## MnInCrO4 (No. 74), temp. 300 K
r²SCAN+U results
lattice thermal conductivity within one 100 nm grain (a): 9.8 W/(m K)
lattice thermal conductivity within one 100 nm grain (b): 9.1 W/(m K)
lattice thermal conductivity within one 100 nm grain (c): 7.8 W/(m K)

## Rb3BiAs6Se12 (P-3)
MS1 results
mean electron effective mass: 0.39 electron masses

## BaAl4O7 (Pmn21), at 300 K
r2SCAN meta-GGA results
lattice thermal conductivity within one 100 nm grain (a): 1.4 W/(m K)
lattice thermal conductivity within one 100 nm grain (b): 2.7 W/(m K)
lattice thermal conductivity within one 100 nm grain (c): 3.0 W/(m K)

## KSbB2O6 (Cc)
r2SCAN meta-GGA results
electron Frohlich coupling: 2.76
electron polaron binding: 171 meV
electron polaron mass: 1.1 m_e
hole Frohlich coupling: 7.78
mean longitudinal polar phonon: 59 meV

## C3H5N7O2 (No. 9)
r²SCAN+rVV10 shifted to the HSE06 gap results
refractive index at long wavelengths: 1.76
electronic permittivity: 3.09
refractive index at 589 nm: 1.80
birefringence at long wavelengths: 0.435
birefringence at 589 nm: 0.475
Abbe number: 27

## TaW2Mo (No. 216)
PBEsol+DMFT results
largest lasting moment of a d shell in the paramagnet: 0.066 μB
largest instantaneous moment of a d shell: 1.720 μB

## wurtzite ZnO (P63mc), Ag on Zn's site next to Li on Zn's site
HSE06 hybrid DFT results
remark: a level of Li_Zn(0) may be missing; Li_Zn probably holds its hole too weakly here
binding energy (positive if they attract) (Fermi level at the valence band's top): 0.45 eV
binding energy (positive if they attract) (between neutral defects): 0.72 eV

## Au2SnS3 (No. 9)
GW (G₀W₀@r²SCAN) results
computed band gap: 1.06 eV

## NaGaTe2 (No. 140)
AFQMC on cohesion (against r²SCAN+rVV10) results
correction by AFQMC to the cohesive energy: -0.08 eV per atom

## NaMn(SeO4)2 (No. 12)
HSE06 hybrid DFT results
computed band gap: 2.93 eV

## Pd8Ge2Te (No. 12)
r2SCAN meta-GGA results
electrons per atom (filled shells, Pd 4d): 9.3
band centre from the Fermi level (filled shells, Pd 4d): -2.98 eV
electrons per atom (filled shells, Ge 4s): 1.4
band centre from the Fermi level (filled shells, Ge 4s): -9.64 eV
electrons per atom (filled shells, Ge 4p): 2.7
band centre from the Fermi level (filled shells, Ge 4p): -4.41 eV

## TaO (No. 129), uniaxial strain ε = +2.4% along [001]
PET-MAD-S 1.6 (machine-learned potential) results
volume: 11.5 Å³ per atom
observed: unstrained TaO (Fm-3m): volume 10.50 Å³/atom (diffraction)